First-principles data

According to MACE-MPA-0+D3(BJ) (machine-learned potential), rhombohedral cesium lead bromide (CsPbBr3) (R-3c) (+3% biaxial strain in the (0001) plane, other dimensions held) has an energy difference ΔE with respect to the unstrained lattice of 10.76 meV/atom and a mean in-plane normal stress in the tension-positive convention of 1.311 GPa.

At the r²SCAN with spin–orbit coupling level, negative charge carriers (e⁻) in kurgantaite SrCaB5O9Cl·H2O shows a Seebeck coefficient S at T = 900 K and doping concentration 1e+18 cm⁻³ of -561 μV K⁻¹, a Seebeck coefficient S at T = 900 K and doping concentration 1e+19 cm⁻³ of -364 μV K⁻¹ and a Seebeck coefficient S at T = 900 K and doping concentration 1e+20 cm⁻³ of -178 μV K⁻¹.

At the r²SCAN level, NbWMn6 (P3m1) shows a volumetric mass density of 8.98 g/cc, a formation energy with respect to competing phases of 74 meV/atom, a cohesion energy of 4.17 eV/atom and an electronic DOS g(EF) of 0.71 per eV per atom.

At the r²SCAN level, monoclinic Ag-Au-Zn compound AgAuZn2 (Cm) shows a reflectivity (450 nm) of 64 %, a reflectivity (550 nm) of 70 %, a reflectivity (633 nm) of 75 % and a reflectivity (650 nm) of 77 %.

According to r²SCAN with spin–orbit coupling, tetragonal Ca8P5Cl (I-4) has an energy separation of the spin-split valence bands of 0.00 meV and an energy separation of the spin-split conduction bands of 0.00 meV.

At the r²SCAN level, the (10-11) surface of Hf3NbAl8 (R3m) (ending in Al over Hf, 3 Al, Hf, Al and Nb and, on the other side, ending in Hf over 3 Al and Nb) shows a surface energy averaged over both terminations of 1.68 J m-2 and a mean tensile surface stress τ (in-plane average) of 2.5 N/m.

According to r²SCAN with spin–orbit coupling, electrons in IrBi2 (P21/c) (remark: The undoped crystal's own electrons and holes change the coefficient by 10 μV/K or more up to 10¹⁹ per cm³ at 300 K, up to 10²⁰ at 600 K and up to 10²⁰ at 900 K, and the second set's often at heavier doping and lower temperature too. Those values, of which some even have their sign reversed, hang on the overlap, and on giving electrons and holes the same relaxation time. HSE06 gives these bands a gap of 0.07 eV) has a max. power factor/τ (Seebeck magnitude ≥ 100 μV/K, T = 600 K) of 35 ×10¹⁰ W/(m K² s).

At the GGA-PBEsol level, monoclinic Sc2Te2Se (Cc) shows a lowest zone-center optical phonon frequency (negative if imaginary) of 54.52 1/cm.

At the r²SCAN level, tetragonal La-Pd-In compound LaPd6In (P4/mmm) shows a small-sphere absorption in water over the 400–700 nm range of 14 μm²/μm³ and a small-sphere absorption in water over the 700–1350 nm range of 4.0 μm²/μm³.

At the r²SCAN level, tetragonal lithium scandium tin oxide (LiSc2SnO) (P4/mmm) shows a partial DOS of Sc 3d states at EF per eV and Sc atom of 0.77, a partial DOS of Sn 5s states at EF per eV and Sn atom of 0.008, a partial DOS of Sn 5p states at EF per eV and Sn atom of 0.096 and a partial DOS of O 2p states at EF per eV and O atom of 0.035.

At the r²SCAN level, cubic Na3AlP3O9N (P2_13) shows a me* of 0.52 m0.

According to r²SCAN, cubic cesium sodium niobium fluoride (Cs2NaNbF6) (Fm-3m) has a Nb–F nearest-neighbor distance of 2.10 Å, a Na–F nearest-neighbor distance of 2.34 Å and a Cs–F nearest-neighbor distance of 3.14 Å.

According to r²SCAN, bromine interstitial migration in bixbyite indium(III) oxide (Ia-3) (-1 charge state) (remark: In r2SCAN a form with the displaced host atom further from the guest, or the host further rearranged, lies up to 0.3 eV below the lowest compact form) has a 3D migration energy barrier Em of 1.73 eV.

According to SevenNet-0 (machine-learned potential), the (10-10) surface of NbMoCo4 (P-3m1) (12.1 Å film) has a surface energy σ of 2.22 J m-2.

According to r²SCAN+rVV10, orthorhombic cesium sodium tin phosphide (Cs3Na2SnP3) (Cmce) has a Sn–P nearest-neighbor distance of 2.54 Å, a Na–P nearest-neighbor distance of 2.89 Å, a Cs–P nearest-neighbor distance of 3.54 Å and a Cs–Na nearest-neighbor distance of 3.59 Å.

According to r²SCAN, Sr3SbO6 (R-3) has a volume dependence of the magnetic moment, ∂ln m/∂ln V of 0.16 and an incompressibility K of 95.0 GPa.

At the r²SCAN level, Ag5MnBr12 (C2/m) shows a site-averaged Mn spin moment ms in atom-centred spheres of 3.88 μ_B.

At the r²SCAN level, tetragonal scandium magnesium germanide (ScMg2Ge) (P4/mmm) shows a free-carrier plasma frequency of 4.82 eV, an rms Fermi velocity ⟨v_F²⟩^(1/2) of 7.04 ×10⁵ m/s, a λ × ρ0 of 15.5 ×10⁻¹⁶ Ω m², a ħω_p,min of 4.32 eV, a ħω_p (max) of 5.05 eV and a ρλ along the most favorable axis of 14.6 ×10⁻¹⁶ Ω m².

According to r²SCAN+rVV10, monoclinic copper selenite (CuSeO3) (P2_1/c) (at 300 K) has a median mean free path of heat-carrying phonons of 33 nm, a κ-weighted median phonon speed of 2.1 km/s and a median relaxation time τ of the heat carriers of 12 ps.

According to DD-r²SCANH with spin-orbit coupling, Li2In2SiSe6 (Cc) (on the r2SCAN+rVV10 structure) has a calculated lowest direct bandgap of 2.91 eV. Experiment gives it a band gap of 2.54 eV (powder).

According to r²SCAN, the palladium antimonide/zinc oxide (000-1) interface has an interface energy of 1.14 J m-2.

At the r²SCAN level, tetragonal Ba2Fe2OSe2F2 (I4/mmm) (remark: without LO-TO splitting) shows a highest-frequency Γ mode without LO–TO splitting of 337 1/cm.

According to r²SCAN with HSE06 band edges, a substitutional fluorine impurity at the oxygen site (F_O) in triclinic lithium ditungstate (Li2W2O7) (P-1) (site 2i at 0.08 0.71 0.87, in the growth that favours it most) (remark: further charges may be stable) has a formation energy with the Fermi level at midgap of 0.12 eV.

According to r²SCAN with HSE06 band edges, a phosphorus monovacancy (V_P) in cubic gallium aluminum phosphide (GaAl3P4) (P-43m) (remark: further charges may be stable) has a (3+/+) charge transition level above the VBM of 0.40 eV, a (3+/+) charge transition level below the CBM of 1.91 eV, a (+/0) charge transition level above the VBM of 1.55 eV, a (+/0) charge transition level below the CBM of 0.77 eV, a (0/-) charge transition level above the VBM of 1.62 eV and a (0/-) charge transition level below the CBM of 0.69 eV.

According to r²SCAN, tetragonal barium iron nickel phosphide (BaFeNiP2) (I-4m2) has a shear modulus of 46.4 GPa, an elastic modulus (E) of 116 GPa, a lateral contraction ratio ν of 0.25, a volumetric mass density of 5.59 g/cc, an incompressibility K of 75.8 GPa and an A^U of 0.40.

According to r²SCAN, Heusler Ni2HfGa has an E_form of -0.55 eV/atom.

According to r²SCAN shifted to the HSE06 gap, švenekite (calcium dihydrogen arsenate) has a threshold energy for direct absorption of 1 per micrometer of 6.25 eV, a calculated absorption onset relative to the band gap of 0.16 eV, a threshold energy for direct absorption of 10 per micrometer of 7.03 eV, a linear absorption coefficient (direct transitions, 589 nm) of 0.00 per μm and a η_max of an ideal 0.5 μm thick solar cell (direct transitions only) of 0.0 %.

At the r²SCAN level, hexagonal Ce-Pt-In compound CePtIn (P-62m) shows a resistivity × MFP, worst axis of 29.0 ×10⁻¹⁶ Ω m² and a spin polarization of the current of -46 %.

According to r²SCAN, Rb2Pu2O5 (P4/mmm) has an atomic volume of 18.7 Å³/atom.

According to r²SCAN, monoclinic silver metaborate (AgBO2) (Cc) has a calculated bandgap of 1.69 eV.

At the r²SCAN+rVV10 level, tetragonal NaBaSeF (P4/nmm) shows a mean Na Bader volume of 9.8 Å^3, a mean Ba Bader volume of 26.0 Å^3, a mean Se Bader volume of 44.6 Å^3 and a mean F Bader volume of 15.0 Å^3.

At the HSE06 with spin–orbit coupling level, holes in LiLaO2 (P21/c) shows a Seebeck coefficient S at T = 900 K and doping concentration 1e+18 cm⁻³ of 789 μV K⁻¹, a Seebeck coefficient S at T = 900 K and doping concentration 1e+19 cm⁻³ of 591 μV K⁻¹, a Seebeck coefficient S at T = 900 K and doping concentration 1e+20 cm⁻³ of 393 μV K⁻¹ and a Seebeck coefficient S at T = 900 K and doping concentration 1e+21 cm⁻³ of 203 μV K⁻¹.